DFT results

1. r-BN, at 1.5 gigapascals: sX-LDA theoretical Eg (direct) 5.907 eV [experiment: BN (hexagonal (layered), P63/mmc): smallest direct gap = 6.42 eV (film, 300 K, photocurrent excitation spectroscopy)]
2. chloranil (C₆Cl₄O₂), at 1.5 gigapascals: HSE06+D3(BJ) theoretical Eg (direct) 2.434 eV, hole conductivity effective mass (directional harmonic mean) 2.262 mₑ
3. ZnS (P3m1, No. 156), ε_biax = +2% in the (112̄0) plane: LDA theoretical Eg (direct) 1.667 eV [experiment: unstrained ZnS (zinc-blende, F-43m): band gap = 3.67 eV (298 K, direct, optical absorption)]
4. cubic antiperovskite Ca₃GeO (Pm3̄m, No. 221), ε_biax = +2% in the (001) plane: HSE12s theoretical Eg (direct) 0.334 eV [experiment: unstrained Ca3GeO (Imma): band gap = 0.8 eV (powder, diffuse reflectance)]
5. InSc₂N₃ (I4/mmm, No. 139), ε_biax = +1.5% in the (001) plane: r2SCAN theoretical Eg (direct) 0.995 eV
6. CsH₂N (Cm, No. 8), +2% equibiaxial strain in (100), other strain components zero: DD-PBE0 theoretical Eg (direct) 4.911 eV
7. Ta₂ScLaO₈ (C2, No. 5), ε_biax = -3% in the (100) plane: evGW0@PBEsol theoretical Eg (direct) 5.995 eV
8. HgO (I4/m, No. 87), constrained to the CdO lattice: HSE06 theoretical Eg (direct) 2.624 eV
9. In₄ZnMgO₈ (F4̄3m, No. 216), uniaxial strain ε = -1.5% along [111]: vdW-DF-cx theoretical Eg (direct) 1.664 eV
10. Sr2PtSe (R-3m): HSE06 theoretical Eg (direct) 1.891 eV
11. Rh₃Li₂NaS₆ (R3̄, No. 148), uniaxial strain ε = -0.8% along [0001]: DSH theoretical Eg (direct) 2.470 eV
12. wurtzite GeC (P6₃mc, No. 186), -2.25% equibiaxial strain in (0001), other strain components zero: HSE06@PBE theoretical Eg (direct) 4.675 eV
13. InK₄I₃Br₂ (C2/m, No. 12), uniaxial strain ε = +2% along [010]: DD-r2SCANH theoretical Eg (direct) 4.696 eV
14. TeS₂ (P3̄m1, No. 164): rev-vdW-DF2 theoretical Eg (direct) 0.261 eV
15. LaWN3 (Pmc21), on the lattice of YWN3: mTASK theoretical Eg (direct) 2.492 eV [experiment: unstrained LaWN3 (R3c): smallest direct gap = 2.2 eV (powder)]
16. C4H4O2 (P21), at 0.5 GPa: r2SCAN+D3(BJ) theoretical Eg (direct) 3.862 eV
17. Cd3ZnS3Te (P3m1): PBE0 theoretical Eg (direct) 1.286 eV
18. Bi₄Rh₄Se₃S (R3, No. 146), uniaxial strain ε = +0.8% along [112̄0]: HSE06 theoretical Eg (direct) 1.118 eV
19. C₂H₅N₃O₃ (Cc, No. 9): OFR2 theoretical Eg (direct) 3.359 eV
20. PdNa₂H₆ (Fm3̄m, No. 225), uniaxial strain ε = +3% along [001]: r2SCAN theoretical Eg (direct) 3.984 eV
21. NbAl₂KO₆ (C2/c, No. 15): HISS+SOC theoretical Eg (direct) 6.636 eV
22. Ag₂SrS₂ (I4₁/amd, No. 141): M08-SO theoretical Eg (direct) 4.855 eV
23. ordered InTe₀.₅S₀.₅ (Pmn2₁, No. 31), uniaxial strain ε = +2% along [001]: B3LYP theoretical Eg (direct) 2.231 eV
24. Zn₂Pb₄Se₅Te (P3m1, No. 156), constrained to the Cd₄Zn₂Se₅Te lattice: HSE06 theoretical Eg (direct) 1.002 eV